Simulation summary

* Ti$_2$NbCN$_2$(110) (space group I4mm), 6.4 Å film: PET-OMat-S (machine-learned potential) E$_{surf}$ 1.14 J m⁻²
* Sr$_2$LaO$_3$ (space group I4/mmm): DFT-PBEsol mass per unit volume 6.03 g cm⁻³, DOS at the Fermi level 0.22 per eV per atom
* Be$_2$Zn$_3$S$_2$Se$_3$ (space group R3m): PET-OMat-S (machine-learned potential) lowest q = 0 optical phonon frequency ν$_{opt}$ (minus sign if imaginary) 43.45 1/cm
* Na5CoO4 (space group Pbca): r2SCAN+U average net Bader charge per Na atom 0.85 e, average net Bader charge per Co atom 1.45 e, average net Bader charge per O atom -1.43 e
* TlAgCo$_2$Br$_6$ (space group C2/c): r2SCAN+U+rVV10 computed band gap 2.22 eV
* ordered Bi$_2$Se$_{1.5}$S$_{1.5}$ (space group Pmc2$_1$): r2SCAN+D4 sliding energy barrier 4.96 meV/Å^2, interlayer slip barrier (harder-to-shear interface if there are two) 4.96 meV/Å^2
* Ag$_8$Zn$_3$In$_2$ (space group P2/m): DFT-r2SCAN mean atomic volume 17.9 Å³/atom
* Pb$_6$B$_{10}$O$_{21}$ (space group P-1), V$_{B}$ center, site 2i at 0.28 0.83 0.24: r2SCAN with HSE06 band edges (remark: further charges may be stable) ZPL of the conduction-band-to-defect transition (initial charge state -2) 2.45 eV, reorganization energy for electron capture by the q = -2 defect 1.22 eV, ⟨ħω⟩ (e⁻ capture, initial q = -2) 72 meV, classical barrier for nonradiative electron capture in the -2 charge state 0.31 eV, luminescence band maximum for radiative capture of an electron by the defect with charge -2 1.23 eV, free-to-bound emission linewidth at 300 K (electron capture in charge state -2) 0.74 eV
* Dy$_4$Ir$_7$Ge$_6$ (space group Im-3m): DFT-r2SCAN C$_{11}$ 300 GPa, C$_{12}$ 111 GPa, C$_{44}$ 115 GPa
* Ti5CrGa2 (space group P-4m2): DFT-r2SCAN 4p-projected electron count per Ga site in the occupied bands 2.8, DOS-weighted average of E − E$_F$ over occupied Ga 4p states -2.57 eV
* ZnTeO$_4$ (space group C2/c): DFT-r2SCAN electron effective mass m$_n$* (density of states) 0.36 mₑ, CB effective density of states at 300 K 5.5e+18 cm⁻³, energy of the next conduction band above the lowest one 2.74 eV, effective mass (holes) 3.6 mₑ, m*$_{DOS}$,h 11 mₑ, VB effective density of states at 300 K 9.4e+20 cm⁻³
* CdN$_6$ (space group C2), at 10 GPa: DFT-r2SCAN mass per unit volume 4.230 g cm⁻³, ⟨d$_{NN}$⟩ 1.306 angstrom, dilatation ΔV/V -23.05 %; vs experiment: CdN6 (orthorhombic, Pbca) at ambient pressure: density 3.24 g/cm³ (298 K)
* CuMo2SbO8 (space group C2/c), at 300 K: DFT-r2SCAN median free path ℓ of the phonons that carry heat 5.4 nm, median speed of heat-carrying phonons 2.3 km/s, median phonon lifetime (heat-carrying modes) 2.6 ps
* C$_{20}$H$_{10}$CoN$_{12}$ (space group P-1): r2SCAN+rVV10 1s-projected electron count per H site in the occupied bands 0.7, occupied H 1s band center relative to the valence band maximum -6.76 eV
* zinc-blende GaN: r2SCAN+rVV10 G-modulus 112 GPa, Young's modulus 284 GPa; vs experiment: GaN (F-43m): Young's modulus 293 GPa (film, Berkovich nanoindentation); GaN (wurtzite, P63mc): shear modulus 121 GPa (single crystal, indentation)
* Au$_2$Al (space group I4/mcm): WC (remark: doubtful: it includes the strain energy of another functional's geometry) ΔE$_f$ -0.22 eV/atom; vs experiment: Au2Al (γ): formation enthalpy -104.7 kJ/mol